{"compound": "rhombohedral Al9LaY2", "space_group": "R-3m", "method": "PBEsol", "DOS within ~0.4 eV of EF [states/eV per atom]": 0.501, "polycrystalline shear modulus in the Voigt-Reuss-Hill approximation [GPa]": 44.41, "Hill Young's modulus EH [GPa]": 112.5, "c11 [GPa]": 141.0, "c12 [GPa]": 46.04, "c13 [GPa]": 49.71}
{"compound": "Mg4YAg", "space_group": "Pmma", "method": "AM05", "DOS within ~0.4 eV of EF [states/eV per atom]": 0.513}
{"compound": "tetragonal Cu3Sn", "space_group": "I4/mmm", "method": "r2SCAN+D3(BJ)-ATM", "DOS within ~0.4 eV of EF [states/eV per atom]": 0.269}
{"compound": "rhombohedral Al4Bi3In3P4", "space_group": "R3m", "method": "rMS-RPBEl", "DOS within ~0.4 eV of EF [states/eV per atom]": 0.242}
{"compound": "tetragonal Al2Y3Zn", "space_group": "P4/mmm", "system": "neutral O in an interstitial position, supercell size: 24 atoms", "method": "PBEsol", "DOS within ~0.4 eV of EF [states/eV per atom]": 0.522}
{"compound": "tetragonal In2Pd", "space_group": "I4/mcm", "method": "r2SCAN+rVV10", "DOS within ~0.4 eV of EF [states/eV per atom]": 0.378}
{"compound": "tetragonal CoNiZr4", "space_group": "I422", "method": "HSE12s", "DOS within ~0.4 eV of EF [states/eV per atom]": 0.886}
{"compound": "D019 Fe3Ge", "space_group": "P63/mmc", "system": "Mn substituting for Fe, 1 in 18", "method": "PBEsol", "DOS within ~0.4 eV of EF [states/eV per atom]": 0.884, "spin polarisation in the vicinity of the Fermi level [%]": -14.69, "total magnetic moment per cell [μB]": 36.39, "maximum local spin moment [μB]": 2.143}
{"compound": "Heusler Co2FeSi", "method": "AM05", "DOS within ~0.4 eV of EF [states/eV per atom]": 1.186, "spin polarisation in the vicinity of the Fermi level [%]": -66.63, "maximum local spin moment [μB]": 2.664, "measured": "ordered moment = 2.6 μB (L2_1 full Heusler, for Fe, 300 K, XMCD at L2)"}
{"compound": "tetragonal MnN", "system": "Zn on the Mn site, 1/16 substitution", "method": "PBEsol", "DOS within ~0.4 eV of EF [states/eV per atom]": 0.504, "spin polarisation in the vicinity of the Fermi level [%]": 1.32, "total magnetic moment per cell [μB]": 4.272, "maximum local spin moment [μB]": 2.819}
{"compound": "rhombohedral S2Ta", "space_group": "R-3m", "system": "Ge on the S site (site 1 of 2), dopant: Ge, 25%", "method": "r2SCAN+rVV10+SOC", "DOS within ~0.4 eV of EF [states/eV per atom]": 0.469}
{"compound": "orthorhombic Au9CuZn2", "space_group": "Cmmm", "method": "HSE06", "DOS within ~0.4 eV of EF [states/eV per atom]": 0.241}
{"compound": "trigonal N6Nb4TaZr", "space_group": "P3m1", "method": "HSE06", "DOS within ~0.4 eV of EF [states/eV per atom]": 0.173}
{"compound": "tetragonal Al2FeSc", "space_group": "P4/mmm", "system": "neutral Sc-on-Al antisite, supercell size: 32 atoms", "method": "PBEsol", "DOS within ~0.4 eV of EF [states/eV per atom]": 0.920, "spin polarisation in the vicinity of the Fermi level [%]": 7.38, "total magnetic moment per cell [μB]": 2.478, "maximum local spin moment [μB]": 0.239}
{"compound": "monoclinic Al2GaGeRhSc3Sn", "space_group": "Pm", "method": "rev-vdW-DF2", "DOS within ~0.4 eV of EF [states/eV per atom]": 0.365}
{"compound": "rhombohedral NbO6TaV2", "space_group": "R3", "system": "Ti on the vanadium site (site 1 of 2), 1/8 substitution", "method": "PBEsol", "DOS within ~0.4 eV of EF [states/eV per atom]": 0.469, "spin polarisation in the vicinity of the Fermi level [%]": -15.04, "total magnetic moment per cell [μB]": 10.64, "maximum local spin moment [μB]": 1.403}
{"compound": "orthorhombic Au3MgNi3Sc5", "space_group": "Imm2", "method": "HSE06", "DOS within ~0.4 eV of EF [states/eV per atom]": 0.486}
{"compound": "HfNb2Ru3N6", "space_group": "P312", "method": "HSE06", "DOS within ~0.4 eV of EF [states/eV per atom]": 0.303}
{"compound": "Hf4NbMoC4N2", "space_group": "C2", "method": "AM05", "DOS within ~0.4 eV of EF [states/eV per atom]": 0.364}
{"compound": "orthorhombic Co4Ge2Nb3Si2", "space_group": "Immm", "method": "HISS", "DOS within ~0.4 eV of EF [states/eV per atom]": 0.303}
{"compound": "trigonal N6VW5", "space_group": "P3m1", "method": "rVV10", "DOS within ~0.4 eV of EF [states/eV per atom]": 0.703}
{"compound": "ZrSi2", "space_group": "C2/c", "system": "Zn substituting for Si (next to 2 Si and 6 Zr), 1 in 20", "method": "PBEsol", "DOS within ~0.4 eV of EF [states/eV per atom]": 0.214}
{"compound": "trigonal Pt4Se5Te5Ti", "space_group": "P3m1", "method": "r2SCAN+D3(BJ)", "DOS within ~0.4 eV of EF [states/eV per atom]": 0.399, "spin polarisation in the vicinity of the Fermi level [%]": 13.49, "maximum local spin moment [μB]": 0.206}
{"compound": "Ba2ScTiO6", "space_group": "Fm-3m", "method": "LDA", "DOS within ~0.4 eV of EF [states/eV per atom]": 0.675, "maximum local spin moment [μB]": 0.000}